Simulation summary

crystal	symmetry	case	functional	computed energy band gap [eV]	experiment
Ba2N	R-3m	at a pressure of 0.5 GPa	r2SCAN+rVV10	0.0	Ba2N (R-3m) at ambient pressure: band gap = 0 eV (metallic, no gap)